Simulation summary

Ag2MgSiS4 (I-42m, tetragonal); r²SCAN+rVV10; lowest zone-centre optical mode frequency: 48 cm⁻¹; maximum zone-center phonon frequency with LO-TO splitting: 549 cm⁻¹; largest eigenvalue of the static dielectric tensor: 7.63
MgHCl (P63/mmc, hexagonal), +2.25% isotropic strain within the (11-20) plane; r2SCAN; volume: 19.9 Å³ per atom
Mg2OSe (Pmmn, orthorhombic), hole transport; r²SCAN with spin–orbit coupling; thermoelectric power at 300 K and a carrier density of 1e+18 cm⁻³: 615 μV/K; thermoelectric power at 300 K and a carrier density of 1e+19 cm⁻³: 417 μV/K; thermoelectric power at 300 K and a carrier density of 1e+20 cm⁻³: 220 μV/K; thermoelectric power at 300 K and a carrier density of 1e+21 cm⁻³: 44 μV/K
Cu(111) coating on Y2O3(110); r²SCAN+rVV10; interfacial separation: 2.12 Å
C16H10Se4 (P21/c, monoclinic); r²SCAN+rVV10 shifted to the HSE06 gap; RI at 589 nm (26° from the c axis): 2.00; refractive index along the b axis at 589 nm: 2.32; principal refractive index at 589 nm (24° from a): 2.77
P4/nmm ZrSiS(001) on a Fd-3m Lu2Ti2O7(100) substrate; r²SCAN+rVV10 with HSE06 band edges (remark: this method failed a lab check: a barrier's change between two metals on one substrate); n-SBH: 0.452 eV; p-SBH: 3.82 eV
RhIr2 (I4/mmm, tetragonal); r2SCAN (remark: metallic, and in good metals electrons carry most of the heat); κe (Wiedemann–Franz, 300 K): 130 W/mK; Pugh ratio (K/G): 1.62; longitudinal speed of sound: 5.73 km/s; transverse elastic wave velocity vt: 3.33 km/s; average sound velocity: 3.70 km/s; Debye temperature TD: 457 K; κph,min: 1.2 W/mK
YScO3 (P63cm, hexagonal); r2SCAN; hole effective mass mh* in the (001) plane: 4.6 m0; hole effective mass along c: 1.2 m0
RbKPbO3 (C2/c); r2SCAN; conduction-band density-of-states effective mass: 0.52 m0; effective density of states in the conduction band at 300 K: 9.3e+18 cm^-3; energy distance from the lowest conduction band to the next: 2.00 eV; hole effective mass mp*: 4.9 m0; density-of-states mass md* for holes: 7.5 m0; NV (300 K): 5.2e+20 cm^-3
BaGe (Cmcm); HSE06 with spin–orbit coupling; intrinsic c-axis thermopower at 300 K: -4 μV/K; intrinsic c-axis thermopower at 600 K: -4 μV/K; intrinsic c-axis thermopower at 900 K: -7 μV/K
monolayer PbI2/Bi(01-12); r²SCAN+rVV10 with HSE06 band edges (remark: this method failed a lab check: a barrier's change between two contacts, against spectra); p-SBH: 2.66 eV
Na2PtO2 (Immm), electrons; HSE06 with spin–orbit coupling; thermoelectric power at 600 K and a carrier density of 1e+18 cm⁻³: -691 μV/K; thermoelectric power at 600 K and a carrier density of 1e+19 cm⁻³: -492 μV/K; thermoelectric power at 600 K and a carrier density of 1e+20 cm⁻³: -296 μV/K; thermoelectric power at 600 K and a carrier density of 1e+21 cm⁻³: -110 μV/K
Nb2V2GeSi (P4mm, tetragonal); r2SCAN; volume: 15.0 Å³ per atom
SrBi3 (Pm-3m, cubic), (111) surface; r2SCAN; workfunction: 3.74 eV
Na4Al3Ge3O12I (P-43n); r2SCAN; O 2p orbital occupancy per atom: 5.2; mean energy of the filled oxygen 2p states measured from the valence band edge: -2.41 eV; I 5p orbital occupancy per atom: 5.7; mean energy of the filled iodine 5p states measured from the valence band edge: -0.03 eV
Cr2Rh8Zn (C2/m); r2SCAN; ħω_p: 2.85 eV; root-mean-square Fermi velocity: 2.15 ×10⁵ m/s; figure of merit ρ0λ: 14.1 ×10⁻¹⁶ Ω m²; lowest free-carrier plasma energy: 2.53 eV; ωp,max: 3.02 eV; electrical resistivity times electron mean free path (ρ·λ) for transport along the best axis: 12.1 ×10⁻¹⁶ Ω m²
CaBi (P63/mmc, hexagonal), -1.6% isotropic strain within the (0001) plane; r²SCAN+SOC (remark: doubtful); ΔE vs. the undeformed cell: 4.546 meV per atom
Bi6GeTe10 (R-3m, rhombohedral); r²SCAN+rVV10; formation energy per atom: -0.24 eV/atom; vs experiment: formation enthalpy -312.8 kJ/mol (powder, 298 K, EMF of concentration cells)
K4US5 (I4, tetragonal); r²SCAN+rVV10; E_above_hull: 62 meV per atom; E_coh: 3.98 eV/atom; density ρ: 3.25 g cm⁻³; formation enthalpy with spin-orbit coupling: -1.485 eV/atom
Cs2ZnSiS4 (Fddd, orthorhombic); r²SCAN+rVV10; electron m* (∥ a): 0.78 m0; c-axis electron effective mass: 0.82 m0; conduction-band effective mass along b: 0.82 m0
SmBi2O4Br (P4/mmm, tetragonal); r2SCAN; volume: 17.9 Å³ per atom; vs experiment: volume 17.56 Å³/atom (diffraction)
PtP2O6F2 (P-3, trigonal); r²SCAN+rVV10; single-crystal elastic constant C11: 112 GPa; single-crystal elastic constant C12: 15.6 GPa; single-crystal elastic constant C13: 17.1 GPa; single-crystal elastic constant C33: 36.2 GPa; single-crystal elastic constant C44: 24.2 GPa; single-crystal elastic constant C14: -12.2 GPa
wurtzite AlSb, hole transport; HSE06 with spin–orbit coupling; largest ratio of power factor to scattering time at 300 K with a thermopower of at least 100 μV/K in magnitude: 3.1 ×10¹⁰ W/(m K² s)
Rb2CoBr2F2 (C2/m, monoclinic); r²SCAN+U+rVV10; electric field gradient Vzz at Rb: -0.63 ×10²¹ V/m²; Rb quadrupolar asymmetry parameter ηQ: 0.90; Rb NQCC (absolute value): 2.03 MHz; highest pure quadrupole resonance frequency of rubidium: 1.14 MHz; electric field gradient Vzz at Co: 10.0 ×10²¹ V/m²; Co quadrupolar asymmetry parameter ηQ: 0.26
MgFe5V6O24 (P1); r²SCAN+U; bulk elastic modulus: 94 GPa
PdMn8 (I4/mmm, tetragonal), lattice fixed to that of PdNi8; HSE06 (remark: doubtful: it relaxed to a cell whose proportions differ from the given one's by over 8%); N(E) within ~0.2 eV of EF: 0.752 states/eV per atom
Ba2RhVO6 (Fm-3m, cubic); WC (remark: doubtful: it includes the strain energy of another functional's geometry); formation energy per atom: -2.30 eV/atom
BaCaCuGe3 (Fmmm); r2SCAN; bulk resistivity times mean free path along the axis where the product is largest: 176 ×10⁻¹⁶ Ω m²
ZrNi4B4 (P42/nmc, tetragonal); r2SCAN; width of the photon-energy range with hyperbolic dispersion: 0.00 eV; average imaginary part of the interband relative permittivity (800–2500 nm): 33
SrCaMgAs2 (Cmc21, orthorhombic); r²SCAN+rVV10; Pugh ratio (K/G): 1.46; longitudinal speed of sound: 4.78 km/s; transverse elastic wave velocity vt: 2.86 km/s; average sound velocity: 3.17 km/s; Debye temperature TD: 317 K; κph,min: 0.66 W/mK
Cu2CdSiTe4 (Fmm2, orthorhombic); HSE06 (remark: doubtful); CBM effective mass: 0.12 m0
α-Sn2P2O7 (P21/c); r2SCAN (remark: has imaginary modes); ion-clamped dielectric constant: 3.37; refractive index: 1.84; birefringence: 0.040; sub-bandgap reflectance: 0.087; electronic contribution to the polarizability: 17.9 Å³ per formula unit; maximum polar-mode LO frequency ωLO: 1206 cm⁻¹